DFT results

| compound | symmetry | theory | result | lab value |
|---|---|---|---|---|
| K2MoO4 | C2/m | r2SCAN | Vzz(Mo) -3.01 ×10²¹ V/m²; EFG asymmetry parameter η at the Mo site 0.48; Mo NQCC (absolute value) 1.60 MHz; Mo NQR frequency ν_NQR (highest line) 0.462 MHz | field gradient asymmetry 0.65 (for Mo, by magic-angle-spinning NMR, on a powder), quadrupole coupling 1.26 MHz (for Mo, for ⁹⁵Mo, by magic-angle-spinning NMR, on a powder) |
| Zr5NiSb3 | P63/mcm, #193 | r2SCAN | Vzz(Ni) 4.37 ×10²¹ V/m²; EFG asymmetry parameter η at the Ni site 0.00; Ni NQCC (absolute value) 17.1 MHz; Ni NQR frequency ν_NQR (highest line) 8.55 MHz; Vzz(Sb) 5.87 ×10²¹ V/m²; EFG asymmetry parameter η at the Sb site 0.88 | - |
| SrAs2O6 | P-31m, #162 | r2SCAN | Vzz(Sr) -8.29 ×10²¹ V/m²; EFG asymmetry parameter η at the Sr site 0.00; Sr NQCC (absolute value) 61.1 MHz; Sr NQR frequency ν_NQR (highest line) 10.2 MHz; Vzz(As) 1.00 ×10²¹ V/m²; EFG asymmetry parameter η at the As site 0.00 | - |
| Na2UHf2Te6 | C2/m, #12 | r²SCAN+rVV10 | Vzz(Na) -0.10 ×10²¹ V/m²; EFG asymmetry parameter η at the Na site 0.68; Na NQCC (absolute value) 0.253 MHz; Na NQR frequency ν_NQR (highest line) 0.136 MHz; Vzz(Hf) -6.65 ×10²¹ V/m²; EFG asymmetry parameter η at the Hf site 0.06 | - |
| La4MgMo2O12 | P-1, #2 | r²SCAN+U | Vzz(Mg) -0.76 ×10²¹ V/m²; EFG asymmetry parameter η at the Mg site 0.69; Mg NQCC (absolute value) 3.64 MHz; Mg NQR frequency ν_NQR (highest line) 1.01 MHz | - |
| Fe2Co5Ni | I4/mmm, #139 | r2SCAN | Vzz(Fe) 1.38 ×10²¹ V/m²; EFG asymmetry parameter η at the Fe site 0.21; Vzz(Ni) -0.75 ×10²¹ V/m²; EFG asymmetry parameter η at the Ni site 0.00; Ni NQCC (absolute value) 2.94 MHz; Ni NQR frequency ν_NQR (highest line) 1.47 MHz | - |
| ScIn | P4/mmm, #123 | r2SCAN | Vzz(Sc) 1.19 ×10²¹ V/m²; EFG asymmetry parameter η at the Sc site 0.00; Sc NQCC (absolute value) 6.33 MHz; Sc NQR frequency ν_NQR (highest line) 1.36 MHz; Vzz(In) -13.5 ×10²¹ V/m²; EFG asymmetry parameter η at the In site 0.00 | - |
| Sn4SiS6 | Cc | r²SCAN+rVV10 | Vzz(Si) -1.76 ×10²¹ V/m²; EFG asymmetry parameter η at the Si site 0.19 | - |
| NpO2(IO3) | Pna21, #33 | r2SCAN | Vzz(I) -52.8 ×10²¹ V/m²; EFG asymmetry parameter η at the I site 0.12; I NQCC (absolute value) 878 MHz; I NQR frequency ν_NQR (highest line) 263 MHz | - |
| Fe6CoGe | R-3m, #166 | r2SCAN | Vzz(Co) -0.11 ×10²¹ V/m²; EFG asymmetry parameter η at the Co site 0.00; Co NQCC (absolute value) 1.14 MHz; Co NQR frequency ν_NQR (highest line) 0.245 MHz; Vzz(Ge) 0.90 ×10²¹ V/m²; EFG asymmetry parameter η at the Ge site 0.00 | - |
| RbEuCl3 | Pnma, #62 | r²SCAN+rVV10 | Vzz(Rb) -1.75 ×10²¹ V/m²; EFG asymmetry parameter η at the Rb site 0.42; Rb NQCC (absolute value) 5.65 MHz; Rb NQR frequency ν_NQR (highest line) 2.91 MHz; Vzz(Eu) 1.36 ×10²¹ V/m²; EFG asymmetry parameter η at the Eu site 0.90 | - |
| MnSO4·5H2O | P-1, #2 | r²SCAN+U+rVV10 | Vzz(S) 0.67 ×10²¹ V/m²; EFG asymmetry parameter η at the S site 0.91; S NQCC (absolute value) 1.12 MHz; S NQR frequency ν_NQR (highest line) 0.633 MHz | - |